DFT results

r2SCAN run on Sr2Ca2Mg in I4/mmm finished: imaginary part of the dielectric constant due to interband transitions at 3 eV = 3.9, imaginary part of the dielectric constant due to interband transitions at 5 eV = 1.9
r2SCAN run on monoclinic RbAlTi3O8 in Cm finished: ρ = 4.28 g cm⁻³, signed distance to the hull of all other phases (positive above) = 21 meV/atom, cohesive energy per atom = 6.35 eV per atom
HSE06 + spin-orbit coupling run on pyrochlore Y2Zr2O7, valence-band holes finished: peak τ-scaled power factor σS²/τ at 300 K = 41 ×10¹⁰ W/(m K² s), peak τ-scaled power factor σS²/τ at 600 K = 61 ×10¹⁰ W/(m K² s), peak τ-scaled power factor σS²/τ at 900 K = 62 ×10¹⁰ W/(m K² s)
r2SCAN+rVV10 run on orthorhombic Hf(SO4)2·4H2O in Fddd finished: average partial charge on hafnium by Bader partitioning = 2.90 e, average partial charge on hydrogen by Bader partitioning = 0.66 e, average partial charge on sulfur by Bader partitioning = 4.12 e, average partial charge on oxygen by Bader partitioning = -1.37 e
r2SCAN run on VB2 in I41/amd finished: ρ_ph(300 K) along the best-conducting direction (r2SCAN) = 12.35 μΩ cm, r2SCAN electrical resistivity anisotropy ratio (max/min) = 1.02, phonon-limited resistivity at 77 K from the Ziman formula (r2SCAN) = 0.59 μΩ cm, phonon-limited temperature coefficient of resistivity α (300 K) = 0.469 % per K, r2SCAN Drude scattering time τ at 300 K = 11.1 fs, r2SCAN plasma frequency = 5.94 eV
r2SCAN+rVV10 run on monoclinic Ba6Bi3As in P21/c finished: density of states effective mass for electrons = 0.19 m_e, conduction-band effective DOS at 300 K = 2.1e+18 cm^-3, energy offset of the second conduction band from the first = 0.63 eV, effective hole mass = 3.2 m_e, valence-band density-of-states effective mass = 5.3 m_e, N_v at 300 K = 3e+20 cm^-3
r2SCAN run on tetragonal Y2Ti2O5S2 in I4/mmm, at 600 K finished: κ-weighted median phonon group velocity for transport along the least conductive direction = 2.8 km s⁻¹, median phonon lifetime (heat-carrying modes, minimum-κ direction) = 13 ps
r2SCAN run on Sc5MgAl4 in P4/mmm finished: bare intraband plasma frequency ħω_p = 3.02 eV, minimum principal-axis bare plasma energy ħω_p,min = 2.39 eV, lowest plasmon energy ħω_pl = 14.01 eV, plasmonic figure of merit −ε′/ε″ at 633 nm = 0.10, absorptance averaged over the solar spectrum in the opaque limit = 43 %, fraction of daylight transmitted by a 10-nm-thick film = 19 %
r2SCAN+U run on cubic CaCu3O4 in Pm-3n finished: average volume per atom = 10.7 Å³ per atom
r2SCAN run on monoclinic Ga3AlN4 in Cm finished: theoretical minimum direct band gap = 2.90 eV; vs expt.: Ga3AlN4 (alloy, P63mc): band gap = 3.95 eV (film, 106 nm, 300 K, spectroscopic ellipsometry)
r2SCAN run on orthorhombic Al2SeO6 in Pnnm finished: density of states effective mass for electrons = 0.71 m_e, conduction-band effective DOS at 300 K = 1.5e+19 cm^-3, energy offset of the second conduction band from the first = 0.14 eV, effective hole mass = 1.8 m_e, valence-band density-of-states effective mass = 2.1 m_e, N_v at 300 K = 7.5e+19 cm^-3
HSE06 + spin-orbit coupling run on orthorhombic Ag2GeSe2S in Cmc21, electron carriers finished: peak τ-scaled power factor σS²/τ at 300 K = 1.6 ×10¹⁰ W/(m K² s), peak τ-scaled power factor σS²/τ at 600 K = 4.2 ×10¹⁰ W/(m K² s), peak τ-scaled power factor σS²/τ at 900 K = 7.3 ×10¹⁰ W/(m K² s)